Task: estimate the r²SCAN with HSE06 band edges result for interstitial O in beta-MgMoO4 (space group C2/m) (remark: further charges may be stable).
Answer: luminescence band width at room temperature for capture of a hole by the defect with charge -2 0.67 eV

Q: What does PBEsol give for Ba3CaSe4 (space group P4/mmm)?
A: The E_f is -2.01 eV atom⁻¹.

Q: What does PBEsol give for MnPd5 (space group Cmmm)?
A: The V/N is 14.4 Å^3/atom.

Task: estimate the HSE06+D3 result for N4O3S4 (space group P2_1/c, monoclinic).
Answer: computed energy gap 2.90 eV

Task: estimate the r2SCAN result for Rh5Ru3 (space group Pmm2, orthorhombic) (remark: metallic, and in good metals electrons carry most of the heat).
Answer: bulk-to-shear modulus ratio 2.27, longitudinal acoustic velocity 6.21 km/s, transverse speed of sound 3.27 km/s, average elastic wave velocity vm 3.66 km/s, Debye temperature TD 456 K and κ_min 1.2 W/mK

Q: What does r2SCAN give for erbium oxyselenide (Er2O2Se) (space group P-3m1, trigonal)?
A: The phonon contribution to the Helmholtz free energy (T = 50 K) is 47 meV/atom, the phonon contribution to the Helmholtz free energy (T = 100 K) is 44 meV/atom, the phonon contribution to the Helmholtz free energy (T = 200 K) is 30 meV/atom, the phonon contribution to the Helmholtz free energy (T = 298 K) is 7 meV/atom, the phonon contribution to the Helmholtz free energy (T = 600 K) is -104 meV/atom and the phonon contribution to the Helmholtz free energy (T = 1000 K) is -308 meV/atom.

Task: estimate the r²SCAN+rVV10 shifted to the HSE06 gap result for C10H12CdN10O12 (space group P-1).
Answer: index of refraction at 589 nm along a principal axis tilted 33° from a 1.47, refractive index at 29° from [001] at a wavelength of 589 nm 1.90 and refractive index n at 18° from [010] (λ = 589 nm) 1.96

Task: estimate the r²SCAN+U result for Cu3GdMn4O12 (space group Im-3, cubic).
Answer: reflectance at 450 nm 29 %, reflectance at 550 nm 22 %, reflectance at 633 nm 22 % and reflectance at 650 nm 23 %

Task: estimate the r2SCAN result for Pt6AuB3 (space group P1).
Answer: bare intraband plasma frequency ħω_p 3.60 eV, lowest bare plasma energy over all polarisations 3.46 eV, lowest plasmon excitation energy 21.43 eV, −ε′/ε″ (633 nm) 0.06, solar absorptance αs (opaque) 40 % and VLT (10 nm film) 24 %

Task: estimate the r2SCAN result for IrSbZr (space group F-43m, cubic) (fixed ZrIrBi cell).
Answer: computed energy gap 1.55 eV
Experimentally, unstrained IrSbZr (F-43m) has an optical gap of 1.9 eV (diffuse reflectance).

Q: What does r2SCAN give for Rh4ScZn8 (space group I4/mmm, tetragonal)?
A: The 400–700 nm absorption cross section per volume of a sphere in water in the small-particle limit is 20 μm²/μm³ and the 700–1350 nm absorption cross section per volume of a sphere in water in the small-particle limit is 6.2 μm²/μm³.

Q: What does r²SCAN+rVV10 give for stannite-type copper zinc silicon selenide?
A: The ρ is 5.34 g/cm3, the formation energy with respect to competing phases is 6 meV/atom and the cohesive energy (E_coh) is 3.67 eV atom⁻¹.
Experiment gives Cu2ZnSiSe4 (orthorhombic wurtz-stannite, Pmn21) a density of 5.25 g/cm³ (calculated from X-ray cell).